First-principles data

ZrO$_{2}$ (110) [Fm$\bar{3}$m] covered by InGaSb$_{2}$ (112) [P$\bar{4}$m2] [zincblende (110)]
functional: r²SCAN+rVV10
separation work: 0.818 J/m2
minimum distance across the interface d$_{min}$: 2.05 angstrom
dipole-induced potential shift at the interface: 1.35 eV

Sb8Se3S9 [P-1]
functional: r²SCAN+rVV10 shifted to the HSE06 gap
static refractive index n(0): 3.50
ε$_{∞}$: 12.2
refractive index at a wavelength of 589 nm: 4.37
optical birefringence (λ → ∞): 0.538
birefringence value (Δn) at λ = 589 nm: 1.162
absorption threshold for vertical transitions at α = 1 μm⁻¹: 1.83 eV

trigonal SbSiTe3 [No. 162]
functional: HSE06 hybrid DFT
calculated minimum direct band gap: 1.30 eV
theoretical density: 5.09 g/cm3
energy relative to competing phases: -11 meV atom⁻¹
experiment: SbSiTe3 (R-3): band gap = 0.6 eV (powder, optical absorption edge)

Rb$_{2}$O (110) [Fm$\bar{3}$m] with an Al (110) [Fm$\bar{3}$m] overlayer, lattice match 3
functional: r²SCAN+rVV10 with HSE06 band edges
remark: this method failed a lab check: a barrier's change between two metals on one substrate
barrier height Φ$_{Bn}$: 0.344 eV
barrier height Φ$_{Bp}$: 2.40 eV

GaAl4AsSb4 [Imm2]
functional: PET-OMat-S (machine-learned potential)
remark: without LO-TO splitting
highest optical phonon frequency at Γ: 330 1/cm

magnesium orthotellurate [R3], O vacancy (VO), Wyckoff position 9b at (0.05, 0.37, 0.28)
functional: r²SCAN with HSE06 band edges
remark: further charges may be stable
ZPL position for electron capture by a center of charge +2: 2.67 eV
relaxation energy for electron capture in charge state +2: 1.65 eV
average phonon energy for electron capture in charge state +2: 58 meV
lower limit on the Huang–Rhys factor for electron capture by a center of charge +2: 28.4
classical nonradiative multiphonon (NMP) barrier for electron capture in charge state +2: 0.16 eV
emission peak energy for radiative electron capture in charge state +2: 1.03 eV

InGeWO$_{6}$ [P4$_{2}$nm]
functional: r²SCAN+U
Ge 4p electron count per atom (filled states): 0.9
occupied Ge 4p band center relative to the valence band maximum: -5.73 eV
W 5d electron count per atom (filled states): 3.2
occupied W 5d band center relative to the valence band maximum: -4.29 eV
O 2p electron count per atom (filled states): 4.9
occupied O 2p band center relative to the valence band maximum: -3.67 eV

ZnTiTeO6 [P-31c], at 600 K
functional: r2SCAN meta-GGA
third-order force as a percentage of the second-order force for classical thermal displacements: 19
Γ$_{4ph}$ as a percentage of Γ$_{total}$ for heat-carrying phonons: 25
coherence contribution to lattice thermal conductivity in percent: 33

LuAP [Pnma], calculated at 300 K
functional: r2SCAN meta-GGA
lattice thermal conductivity: 11 W/(m K)
lattice contribution to thermal conductivity in the isotopically pure limit: 11 W/(m K)
phonon thermal conductivity for a grain size of 100 nm: 6.2 W/(m K)
phonon thermal diffusivity: 3.7 mm²/s
isochoric heat capacity Cv: 3.02 MJ/(m³ K)
specific-heat-weighted anharmonic phonon linewidth in percent of frequency: 1.4
experiment: thermal conductivity = 11 W/(m K) (perovskite, single crystal, 298 K, undoped, approximate average of literature data)

SiC (110) [F$\bar{4}$3m] covered by NbN (100) [Fm$\bar{3}$m], lattice match 2
functional: r²SCAN+rVV10
minimum distance across the interface d$_{min}$: 2.33 angstrom
dipole-induced potential shift at the interface: -2.29 eV

VCrInC [P$\bar{3}$m1]
functional: r2SCAN meta-GGA
V 3d partial density of states at the Fermi level per eV per V atom: 0.80
Cr 3d partial density of states at the Fermi level per eV per Cr atom: 0.18
In 5s partial density of states at the Fermi level per eV per In atom: 0.007
In 5p partial density of states at the Fermi level per eV per In atom: 0.10
C 2p partial density of states at the Fermi level per eV per C atom: 0.015

K$_{3}$Ho$_{3}$ZrSe$_{8}$ [R$\bar{3}$m]
functional: r²SCAN+rVV10 shifted to the HSE06 gap
n$_{o}$(589 nm): 2.73
refractive index along the c axis at 589 nm: 2.38

PtPd [Pmmn]
functional: SevenNet-l3i5 (machine-learned potential)
compression modulus: 215 GPa

YCu2F8 [I422]
functional: r2SCAN meta-GGA
remark: has imaginary modes
most negative vibrational frequency of the lattice: -114 1/cm

orthorhombic PrRh2Sn4 [No. 62]
functional: r2SCAN meta-GGA
compression modulus: 102 GPa

calcium magnesium silicide [Pnma], (101) face, outermost layer CaSi, subsurface Ca, from the bulk band edges
functional: HSE06 hybrid DFT
valence band maximum below the vacuum level: 2.94 eV